First-principles data

1. full-Heusler Rh₂FeSn (No. 225): r2SCAN meta-GGA energy above hull 53 meV/atom, cohesive energy 5.03 eV/atom, states at Fermi level 0.52 per eV per atom, unenhanced Sommerfeld coefficient 4.88 mJ/(mol K²), density 10.52 g/cm³, formation energy with spin-orbit coupling -0.327 eV/atom
2. orthorhombic SrCa₂Zn₂ (No. 65): r2SCAN, harmonic, at constant volume harmonic heat capacity at 298 K by r2SCAN 121.5 J/(mol K)
3. amorphous Si54Ge22Ti16B8 oxide: r2SCAN+rVV10 (remark: a learned potential made the glass; the cells have voids) vibrational entropy at 300 K 1.94 k_B per atom, zero-point energy 96.0 meV/atom
4. monoclinic Hf₄ZrTi₃O₄ (No. 8), -0.8% equibiaxial strain in (010): PBEsol+DMFT electronic heat capacity coefficient γ 9.04 mJ/(mol K²)
5. sapphire (Al₂O₃): r2SCAN, harmonic, at constant volume harmonic heat capacity at 298 K by r2SCAN 78.5 J/(mol K) [measured: heat capacity 79.04 J/(mol K) (alpha, 298.15 K)]
6. melt-quenched amorphous Si₀.₆₃Ca₀.₃₇O₀.₆₂N₀.₆₇: r2SCAN+rVV10 (remark: a learned potential made the glass) vibrational entropy at 300 K 1.77 k_B per atom, zero-point energy 92.9 meV/atom
7. orthorhombic LaSnGe (No. 63): r2SCAN meta-GGA energy above hull 96 meV/atom, cohesive energy 4.35 eV/atom, states at Fermi level 0.62 per eV per atom, unenhanced Sommerfeld coefficient 4.41 mJ/(mol K²), density 6.74 g/cm³, formation energy with spin-orbit coupling -0.661 eV/atom
8. Mg2MoO4 (P4122): r2SCAN+U vibrational entropy (50 K) 3.5 J/(mol K), vibrational entropy (100 K) 18.2 J/(mol K), vibrational entropy (200 K) 63.7 J/(mol K), vibrational entropy (298 K) 109.2 J/(mol K), vibrational entropy (600 K) 212.1 J/(mol K), vibrational entropy (1000 K) 296.8 J/(mol K)
9. Mn2NiSi (I-4m2): r2SCAN meta-GGA energy above hull 117 meV/atom, cohesive energy 4.25 eV/atom, states at Fermi level 0.47 per eV per atom, unenhanced Sommerfeld coefficient 4.48 mJ/(mol K²), density 6.77 g/cm³
10. WNi₂, slab cut parallel to the (110) plane, film thickness ~11 Å, {111}-oriented with respect to the parent cubic axes, Pd in place of the outermost Ni: PBEsol+DMFT electronic heat capacity coefficient γ 5.256 mJ/(mol K²)
11. tetragonal ordered Zr₀.₅Ti₀.₅Co (No. 123): r2SCAN meta-GGA energy above hull 33 meV/atom, cohesive energy 5.29 eV/atom, states at Fermi level 0.57 per eV per atom, unenhanced Sommerfeld coefficient 2.70 mJ/(mol K²), density 7.16 g/cm³
12. hexagonal Hf₅As₄ (No. 193): r2SCAN, harmonic, at constant volume harmonic heat capacity at 298 K by r2SCAN 215.1 J/(mol K)
13. rhombohedral Cu₃MnCr₈Se₁₆ (No. 160): r2SCAN meta-GGA energy above hull 2 meV/atom, cohesive energy 3.73 eV/atom, states at Fermi level 0.34 per eV per atom, unenhanced Sommerfeld coefficient 22.1 mJ/(mol K²), density 5.61 g/cm³
14. Pt10NiPd (C2/m): PBEsol+DMFT electronic heat capacity coefficient γ 41.04 mJ/(mol K²)
15. tetragonal YCoGa₅ (No. 123): PBEsol+DMFT electronic heat capacity coefficient γ 4.795 mJ/(mol K²) [measured: Sommerfeld coefficient 6.643 mJ/(mol K²) (from the heat capacity, on a single crystal)]
16. CaLa2Ni4In2 (C2/m): r2SCAN meta-GGA energy above hull 93 meV/atom, cohesive energy 4.04 eV/atom, states at Fermi level 0.69 per eV per atom, unenhanced Sommerfeld coefficient 14.67 mJ/(mol K²), density 6.81 g/cm³
17. hexagonal ordered ZrSb₀.₅As₀.₅ (No. 194): r2SCAN meta-GGA energy above hull 0.0 meV/atom, cohesive energy 5.34 eV/atom, states at Fermi level 0.28 per eV per atom, unenhanced Sommerfeld coefficient 1.32 mJ/(mol K²), density 7.03 g/cm³, formation energy with spin-orbit coupling -1.139 eV/atom
18. trigonal Li₄Cu₃Ge₂C₆ (No. 150): r2SCAN, harmonic ratio of the lowest phonon gap's upper edge to its lower (1 if there is no gap) by r2SCAN 1, zero-point energy by r2SCAN 91.8 meV per atom, vibrational entropy at 298 K by r2SCAN 322 J/(mol K)
19. orthorhombic SnBrCl (No. 62): r2SCAN+rVV10 isochoric heat capacity (50 K) 39.3 J/(mol K), isochoric heat capacity (100 K) 60.3 J/(mol K), isochoric heat capacity (200 K) 70.5 J/(mol K), isochoric heat capacity (298 K) 72.9 J/(mol K), isochoric heat capacity (600 K) 74.4 J/(mol K), isochoric heat capacity (1000 K) 74.7 J/(mol K)
20. rhombohedral Sc₂FeCo₃ (No. 166), -1.6% equibiaxial strain in (0001): PBEsol+DMFT electronic heat capacity coefficient γ 41.532 mJ/(mol K²)
21. orthorhombic MnAuSe₂ (No. 72): r2SCAN+rVV10 energy above hull 79 meV/atom, cohesive energy 3.60 eV/atom, states at Fermi level 0.08 per eV per atom, unenhanced Sommerfeld coefficient 0.76 mJ/(mol K²), density 7.34 g/cm³, formation energy with spin-orbit coupling -0.430 eV/atom
22. hexagonal Ca₅In₃ (No. 189): r2SCAN meta-GGA energy above hull 31 meV/atom, cohesive energy 2.67 eV/atom, states at Fermi level 0.24 per eV per atom, unenhanced Sommerfeld coefficient 4.64 mJ/(mol K²), density 3.75 g/cm³
23. orthorhombic SrCaRhP (No. 38): r2SCAN meta-GGA energy above hull 90 meV/atom, cohesive energy 4.07 eV/atom, states at Fermi level 0.19 per eV per atom, unenhanced Sommerfeld coefficient 1.84 mJ/(mol K²), density 4.48 g/cm³
24. hexagonal LaMn₃Ge₂(101̄0) slab (No. 194), film 7.0 angstroms in thickness: PBEsol+DMFT electronic heat capacity coefficient γ 45.510 mJ/(mol K²)